Calculated properties

## monoclinic CuAgSi$_4$As$_6$ in Cm, no. 8
SG4 results
volume per atom: 21 Å^3/atom

## hexagonal NiSn intermetallic in P6$_3$/mmc, no. 194, -0.75% strain applied along the [0001] axis
OFR2 results
average DOS within approximately ±0.2 eV of the Fermi level: 0.505 states/eV per atom
average v$_F$: 7.213 10⁵ m/s
E$_{strained}$ − E$_{unstrained}$: 0.427 meV per atom
σ (uniaxial, tension positive): -1.146 GPa

## tetragonal Mn$_3$Pt$_{12}$Sn intermetallic in P4/mmm, no. 123, 119Sn Mössbauer spectrum
DFT-r2SCAN results
Sn Mössbauer isomer shift with respect to CaSnO$_3$ or SnO$_2$: 1.40 mm/s
QS(Sn): -0.15 mm/s
main component V$_{zz}$ of the EFG tensor at Sn: 1.76 ×10²¹ V/m²
quadrupole asymmetry parameter for tin: 0.00

## Rb2CuCl3 in Pnma
r2SCAN+rVV10 results
heat of formation: -1.7 eV per atom

## SrRuGa4 in Pmma
DFT-r2SCAN results
mean imaginary dielectric constant ε₂ due to interband transitions at wavelengths of 800 to 2500 nm: 21

## orthorhombic ZrPdGe (zirconium palladium germanide) in Pnma, no. 62
HSE06+SOC results
undoped thermopower at room temperature with ∇T along c: -34 uV/K
undoped thermopower at 600 K with ∇T along c: -31 uV/K
undoped thermopower at 900 K with ∇T along c: -33 uV/K

## monoclinic BaSe$_2$O$_5$ in C2/c, no. 15, Cu$_\text{i}^{×}$, supercell size: 32 atoms, reference: pure elements
r2SCAN+D4 results
remark: doubtful: it includes the strain energy of another functional's geometry
E$_{form}$: 1.5 eV

## trigonal LiCaNiF$_6$ (lithium calcium nickel fluoride) in P-31c, no. 163
r2SCAN+U results
magnetic moment: 0.0 μB/atom

## cubic Mg$_2$Si (magnesium silicide) in Fm-3m, no. 225
DFT-PBEsol results
remark: without LO-TO splitting
highest-frequency Γ mode without LO–TO splitting: 282 cm-1
measured: highest zone-centre phonon = 267 cm⁻¹ (at 300 K)

## orthorhombic La$_3$SiO$_2$N$_3$ in Fmm2, no. 42
DFT-r2SCAN results
distance to the convex hull: 26 meV per atom
cohesive energy per atom: 6.39 eV per atom
theoretical density: 6.68 g/cm³

## tetragonal CaO$_2$ (calcium oxide) in I4/mmm, no. 139
the Bethe-Salpeter equation for an X-ray absorption spectrum (on r2SCAN's bands) results
σ$_{abs}$ at the first O K-edge XAS peak (BSE): 5.61 Mb

## hexagonal Y$_4$ZnN$_3$ (yttrium zinc nitride) in P6$_3$/mmc, no. 194
DFT-r2SCAN results
bulk modulus: 110 GPa